Simulation summary

NbAs (I4_1md) (at 10 GPa) was studied in PET-OMAD-S (machine-learned potential), where its Hill shear modulus equals 86.75 GPa, its Young's modulus (Voigt–Reuss–Hill average) equals 227.7 GPa, its C11 equals 301.7 GPa, its C12 equals 196.0 GPa, its C13 equals 150.9 GPa and its C33 equals 246.0 GPa.
Measurements on AgInS2 (chalcopyrite, I-42d) find a Debye temperature of 201 K. Within GGA-PBEsol, AgInS2 (C2/m) (remark: doubtful) is found to have a Hill shear modulus of 17.98 GPa, a Young's modulus (Voigt–Reuss–Hill average) of 50.32 GPa, a Hill-averaged Poisson ratio of 0.400, a longitudinal acoustic velocity (polycrystalline average) of 4.159 km s⁻¹, a polycrystalline transverse sound velocity of 1.701 km s⁻¹ and an elastic Debye temperature θ_D of 214.2 K.
Within GGA-PBEsol, RhAl (R-3m) is found to have a Hill shear modulus of 110.5 GPa, a Young's modulus (Voigt–Reuss–Hill average) of 282.7 GPa, a C11 of 366.5 GPa, a C12 of 142.7 GPa, a C13 of 132.0 GPa and a C33 of 374.1 GPa.
Within GGA-PBEsol, antifluorite K2Se is found to have a Hill shear modulus of 8.79 GPa, a Young's modulus (Voigt–Reuss–Hill average) of 22.58 GPa, a C11 of 30.90 GPa, a C12 of 10.82 GPa and a C44 of 8.04 GPa.
Within PET-OMAD-S (machine-learned potential), ordered Hf0.75Ti0.25H2 (I4/mmm) is found to have a Hill shear modulus of 18.94 GPa, a Young's modulus (Voigt–Reuss–Hill average) of 54.30 GPa, a C11 of 160.8 GPa, a C12 of 136.6 GPa, a C13 of 128.2 GPa and a C33 of 135.8 GPa.
CaMg2N2 (P-3m1) (-2.4% biaxial strain in the (0001) plane) was studied in GGA-PBEsol, where its Hill shear modulus equals 81.37 GPa, its Young's modulus (Voigt–Reuss–Hill average) equals 199.9 GPa, its C11 equals 251.6 GPa, its C12 equals 90.56 GPa and its C13 equals 66.06 GPa.
Within PET-OMAD-S (machine-learned potential), InBNAs (R3m) is found to have a Hill shear modulus of 61.11 GPa, a Young's modulus (Voigt–Reuss–Hill average) of 156.0 GPa, a C11 of 211.0 GPa, a C12 of 66.73 GPa, a C13 of 55.38 GPa and a C33 of 273.8 GPa.
Measurements on TiSi2 (C49, Cmcm) find a Young's modulus of 142 GPa (film, wafer curvature). Measurements on TiSi2 (Cmcm) find a Poisson's ratio of 0.27 (film, substrate curvature and X-ray diffraction). Measurements on TiSi2 (Fddd) find a shear modulus of 115 GPa, a longitudinal speed of sound of 8.63 km/s (at room temperature, from the elastic constants, on a single crystal), a transverse speed of sound of 5.345 km/s (single crystal, Hill average of Nakamura's measured single-crystal elastic constants) and a Debye temperature of 662 K (single crystal, calorimetric, T^3 term of the specific heat). Within PET-OMAD-S (machine-learned potential), C49 TiSi2 is found to have a Hill shear modulus of 99.31 GPa, a Young's modulus (Voigt–Reuss–Hill average) of 238.4 GPa, a Hill-averaged Poisson ratio of 0.200, a longitudinal acoustic velocity (polycrystalline average) of 8.002 km s⁻¹, a polycrystalline transverse sound velocity of 4.899 km s⁻¹ and an elastic Debye temperature θ_D of 669.4 K.